DFT results

Cl8Tl5Y (C2) by r2SCAN+rVV10 -> calculated least direct gap 3.71 eV, calculated band gap with spin-orbit coupling 3.37 eV
Ca2PtRh3 (R-3m) by PET-OMat-S (machine-learned potential) -> volume 18 Å³ per atom
Al2CrFe5 (I4/mmm), uniaxial [001] strain of +1.2% by DFT-PBEsol -> density of states within about 0.2 eV of the Fermi level 0.914 states/eV per atom, spin polarisation near the Fermi level 36.54 %, largest spin moment on one atom 2.221 μB, magnetocrystalline anisotropy (positive for an easy axis) 0.003 meV/atom, magnetocrystalline anisotropy per volume (positive for an easy axis) 0.045 MJ/m³, orbital moment of the most magnetic element 0.020 μB
BrCl3Se (Cc) by DFT (r2SCAN) -> r2SCAN gap without the coupling 2.62 eV
CeKSSe (R3m) by r2SCAN+rVV10 -> magnetisation 0.097 T
ScNbO4 (Cmcm) by hybrid DFT (HSE06) -> calculated least direct gap 4.12 eV [measured: ScNbO4 (monoclinic wolframite-type, P2/c): band gap = 4.8 eV (powder, UV-vis diffuse reflectance)]
ZrN(100)/GeSe(100) stack by r2SCAN+rVV10 with HSE06 band edges (remark: this method failed a lab check: a barrier's change between two metals on one substrate) -> electron barrier 0.21 eV, hole barrier 1.12 eV
NiSn2Ti6 (P-62m) by DFT (r2SCAN) (remark: With all its spins parallel, the crystal lies 27 meV per spin above this order in r2SCAN, which is far less than in the model. So its spins don't follow the model, and none of these values can be relied on) -> Curie Weiss temperature -348 K
Cs3F9Hg2 (P-3m1) by DFT (r2SCAN) -> distance to the next valence band of its spin 0.00 eV
HgTe3Zn2 (P1) by hybrid DFT (HSE06) -> calculated smallest direct gap 0.768 eV, hole mass (harmonic mean over directions) 0.321 m_e
Zr on InAlAs2(110) by DFT (r2SCAN) -> interface energy -1.25 J/m²
BiCaF4LaO2(01-11) (P3m1) by DFT (r2SCAN) -> surface energy 0.5 J/m²